Simulation summary

[r²SCAN] RuCu3S4 in #121: ΔE_hull = 93 meV atom⁻¹, cohesive energy (E_coh) = 4.06 eV/atom, total density of states (TDOS) at E_F = 0.38 per eV per atom, bare Sommerfeld coefficient = 7.12 mJ/(mol K²), D_calc = 4.96 g/cm^3
[r²SCAN+U] CoNiAsO6 in #163: ΔE_hull = 129 meV atom⁻¹, total density of states (TDOS) at E_F = 0.38 per eV per atom, bare Sommerfeld coefficient = 8.10 mJ/(mol K²), D_calc = 5.65 g/cm^3
[r²SCAN] In5ScLa6 in #10: ΔE_hull = 66 meV atom⁻¹, cohesive energy (E_coh) = 3.82 eV/atom, total density of states (TDOS) at E_F = 0.80 per eV per atom, bare Sommerfeld coefficient = 22.7 mJ/(mol K²), D_calc = 6.58 g/cm^3
[r²SCAN] Mo3TlSe3 in #176: ΔE_hull = 0.0 meV atom⁻¹, cohesive energy (E_coh) = 4.38 eV/atom, total density of states (TDOS) at E_F = 0.017 per eV per atom, bare Sommerfeld coefficient = 0.28 mJ/(mol K²), D_calc = 7.45 g/cm^3, ΔE_f with SOC = -0.561 eV/atom [experiment: Sommerfeld coefficient 0.91 mJ/(mol K²) for Tl2Mo6Se6 (with about 6% of the Tl missing, from 1.3 to 10 K, by relaxation calorimetry, on a single crystal)]
[r²SCAN] La6AsO12 in #148: ΔE_hull = 119 meV atom⁻¹, cohesive energy (E_coh) = 6.34 eV/atom, total density of states (TDOS) at E_F = 0.48 per eV per atom, bare Sommerfeld coefficient = 21.5 mJ/(mol K²), D_calc = 6.09 g/cm^3
[r²SCAN] Y3CAs in #63: ΔE_hull = 30 meV atom⁻¹, cohesive energy (E_coh) = 5.52 eV/atom, total density of states (TDOS) at E_F = 0.44 per eV per atom, bare Sommerfeld coefficient = 5.20 mJ/(mol K²), D_calc = 5.37 g/cm^3
[r²SCAN+U] TiFeO4 in #119: ΔE_hull = 131 meV atom⁻¹, total density of states (TDOS) at E_F = 0.06 per eV per atom, bare Sommerfeld coefficient = 0.84 mJ/(mol K²), D_calc = 4.14 g/cm^3
[r²SCAN+rVV10] PdBa4SeBr2 in #10: ΔE_hull = 44 meV atom⁻¹, cohesive energy (E_coh) = 4.05 eV/atom, total density of states (TDOS) at E_F = 0.53 per eV per atom, bare Sommerfeld coefficient = 10.00 mJ/(mol K²), D_calc = 5.08 g/cm^3